Simulation summary

| compound | symmetry | case | method | remark | result | expt. |
|---|---|---|---|---|---|---|
| hexagonal LaFr2F6 | P-62m | - | r²SCAN | - | μ_0M_s 0.063 T; spin polarisation at the Fermi level -100 % | - |
| rhombohedral ordered GaSe0.5S0.5 | R3m | (0001)-plane biaxial strain: +1% | PET-OMat-S+D3(BJ) (machine-learned potential) | - | minimum optical phonon frequency ω_min at the Γ point (imaginary modes negative) 56.17 1/cm | - |
| tetragonal ErB2C2 | P4/mbm | - | r2SCAN with spin–orbit coupling | The undoped crystal's own electrons and holes change the coefficient by 10 μV/K or more up to 10²¹ per cm³ at 300 K, up to 10²¹ at 600 K and up to 10²¹ at 900 K, and the second set's often at heavier doping and lower temperature too. Those values, of which some even have their sign reversed, hang on the overlap, and on giving electrons and holes the same relaxation time. r2SCAN can close a real gap. In the DFT code and without spin-orbit coupling, HSE06 gives these bands no gap | 300 K intrinsic carrier concentration 3.5e+21 cm⁻³; 600 K intrinsic carrier concentration 3.6e+21 cm⁻³; 900 K intrinsic carrier concentration 3.6e+21 cm⁻³ | - |
| orthorhombic Pt2MgSi | Cmcm | - | r²SCAN | - | minimum Pt–Si interatomic distance 2.42 Å; minimum Mg–Si interatomic distance 2.81 Å | - |
| wolframite-type indium vanadate(010) surface | P2/c | 2 O termination above In | r²SCAN | - | outward shift δz of outer O atoms with respect to mid-slab 0.06 Å | - |
| tetragonal scandium niobate | I41/a | at the lattice parameters of LuNbO4 | HISS | - | calculated minimum vertical band gap 5.967 eV | unstrained ScNbO4 (monoclinic wolframite-type, P2/c): band gap 4.8 eV (powder, UV-vis diffuse reflectance) |
| Be3Mn4Si3O12Te | P-43n | - | r2SCAN+U | - | 5s-projected electron count per Te site in the occupied bands 1.8; centroid of the occupied Te 5s PDOS (E_VBM = 0) -9.69 eV; 5p-projected electron count per Te site in the occupied bands 5.1; centroid of the occupied Te 5p PDOS (E_VBM = 0) -0.99 eV | - |
| orthorhombic Au2Rh2La3Ge4 | Immm | - | r²SCAN | - | 5d-projected electron count per Au site in the occupied bands 9.5; barycentre of the filled part of the Au 5d band referenced to the Fermi energy -5.35 eV; 4s-projected electron count per Ge site in the occupied bands 1.4; barycentre of the filled part of the Ge 4s band referenced to the Fermi energy -9.03 eV; 4p-projected electron count per Ge site in the occupied bands 2.9; barycentre of the filled part of the Ge 4p band referenced to the Fermi energy -3.09 eV | - |
| cubic GaY4Se3 | Pm-3m | - | r²SCAN | - | CIE 1976 lightness 64; color coordinate a* 7; CIELAB b* (+ yellow, − blue) -1; CIELAB chroma 7 | - |
| hexagonal SnMgNa2 | P63/mmc | - | r²SCAN | - | zz component of the Na electric-field-gradient tensor in its principal axis system -0.35 ×10²¹ V/m²; asymmetry parameter η of the Na EFG tensor 0.00; magnitude of the Na quadrupole coupling constant 0.874 MHz; highest nuclear quadrupole resonance frequency of sodium 0.437 MHz; zz component of the Mg electric-field-gradient tensor in its principal axis system 2.95 ×10²¹ V/m²; asymmetry parameter η of the Mg EFG tensor 0.00 | - |
| orthorhombic Sn2AlGaSr3(011) surface | Imm2 | Sr termination above Sr, Sn and Al | r²SCAN | - | E_vac − EF 2.9 eV | - |
| orthorhombic In4Au2Pr | Pnma | - | r²SCAN | - | formation energy -0.5 eV atom⁻¹ | - |